Compound, Space group, Case, experiment, Method, Remark, Result
NbBS, "R-3m, #166", -, -, r2SCAN+rVV10, -, electric field gradient V_zz at Nb -3.89 ×10²¹ V/m²; asymmetry parameter η of the Nb EFG tensor 0.00; magnitude of C_Q(Nb) 30.1 MHz; highest zero-field quadrupole resonance frequency of the Nb nuclei 5.02 MHz; electric field gradient V_zz at B -0.26 ×10²¹ V/m²; asymmetry parameter η of the B EFG tensor 0.00
Rb4LuSbCl12, "P4/mmm, #123", -, -, r2SCAN+rVV10, -, VB1–VB2 splitting 0.01 eV
BaS4O13, C2/c, -, -, r²SCAN, -, ν of the strongest IR band 1397 1/cm; intensity of the strongest IR band 1218 km/mol; sum of infrared (IR) band intensities 9929 km/mol; highest polar LO phonon frequency 1440 1/cm
CaGeBr6, Fm-3m, -, -, HSE12, -, calculated min. direct gap 1.332 eV
Sr2N2F, "C2/c, #15", -, -, r²SCAN, -, 2p-projected electron count per N site in the occupied bands 4.0; occupied N 2p band center relative to the Fermi level -4.53 eV; 2p-projected electron count per F site in the occupied bands 5.8; occupied F 2p band center relative to the Fermi level -7.04 eV
Sc5Ru6Sb (scandium ruthenium antimonide), "Immm, #71", -, -, r²SCAN, -, first-neighbor distance r(Sc–Ru) 2.72 Å; first-neighbor distance r(Ru–Sb) 2.74 Å
Mn3Fe intermetallic, "P4/mmm, #123", -, -, r²SCAN, -, density of states at the Fermi energy 0.44 per eV per atom
Sr3Ag4Al4 intermetallic, "I-43m, #217", -, -, r²SCAN, -, density of states at the Fermi energy 0.89 per eV per atom
LaMgAu4Al2, R-3m, -, -, r²SCAN, -, La 5d projected DOS at the Fermi level (states/eV per La atom) 0.90; La 4f projected DOS at the Fermi level (states/eV per La atom) 0.085; Au 5d projected DOS at the Fermi level (states/eV per Au atom) 0.087; Al 3p projected DOS at the Fermi level (states/eV per Al atom) 0.53
TaNb7Pt4, I4mm, -, -, RPA@r2SCAN, -, formation energy referenced to the P4/nmm phases of Nb2Pt and Ta2Pt -0.593 meV atom⁻¹
Y0.246Sc0.754N, "Fm-3m, #225", statistically disordered mixed crystal, -, HSE06, -, calculated E_g^SOC 0.98 eV; calculated minimum direct band gap over the sampled k-points 1.82 eV; calculated band-gap bowing -0.14 eV
Pd2Au7 intermetallic, "P-31m, #162", -, -, r²SCAN, -, enthalpy of formation -0.06 eV/atom
Ru3PtNi2 intermetallic, "Pmma, #51", -, -, TM, doubtful: it includes the strain energy of another functional's geometry, enthalpy of formation 0.16 eV/atom
Ce4GePo3, I4/mmm, -, -, r2SCAN+rVV10, -, electric field gradient V_zz at Ge -4.79 ×10²¹ V/m²; asymmetry parameter η of the Ge EFG tensor 0.00; magnitude of C_Q(Ge) 22.7 MHz; highest zero-field quadrupole resonance frequency of the Ge nuclei 3.78 MHz
HgZn4STe4, "R3m, #160", "(11-20) facet, 4.3-Å-thick slab", -, PET-OMat-S (machine-learned potential), -, E_surf 0.10 J/m2
GdTcRhSi2 (gadolinium technetium rhodium silicide), "I-4m2, #119", -, -, r²SCAN, -, mean interband ε″ (800–2500 nm) 21
NdTe2 (neodymium ditelluride), "P4/nmm, #129", -, volume 29.30 Å³/atom (diffraction), r2SCAN+rVV10, -, volume 30.6 A^3/atom
Ag3(SO4)F, P-43m, -, -, r²SCAN, signs depend on the cell's orientation, r41 -0.41 pm/V
CsCeTe4 (cesium cerium telluride), "P4/nbm, #125", temperature: 300 K, -, r2SCAN+rVV10, -, lattice thermal conductivity κ_L of an individual 100 nm crystallite along the a axis 0.87 W/m·K; lattice thermal conductivity along the b axis within a single 100 nm grain 0.87 W/m·K; grain-interior phonon thermal conductivity parallel to c at 100 nm grain size 0.44 W/m·K
TaV3Ir2Co4 intermetallic, "Pmc2_1, #26", -, -, PBEsol, "doubtful: the cells may differ in a second way, such as a distortion that only some of them made, so their differences needn't come from the stated change", configurational energy (Amm2 ordering taken as zero) -14.96 meV atom⁻¹
CsInBrCl, "R3m, #160", -, -, HSE06, -, calculated electronic band gap 3.50 eV
RhZn7 intermetallic, "Fm-3m, #225", (1 1 1) facet, -, r²SCAN, -, E_surf 0.83 J/m2
AuSnSb (gold tin antimonide), "R3, #146", -, -, MACE-MPA-0 (machine-learned potential), -, enthalpy of formation -0.06 eV/atom
Sb2Te5, "Fdd2, #43", -, -, optPBE-vdW, doubtful: it relaxed to a cell whose proportions differ from the given one's by over 8%, hole eff. mass (directional harmonic avg.) 0.591 m₀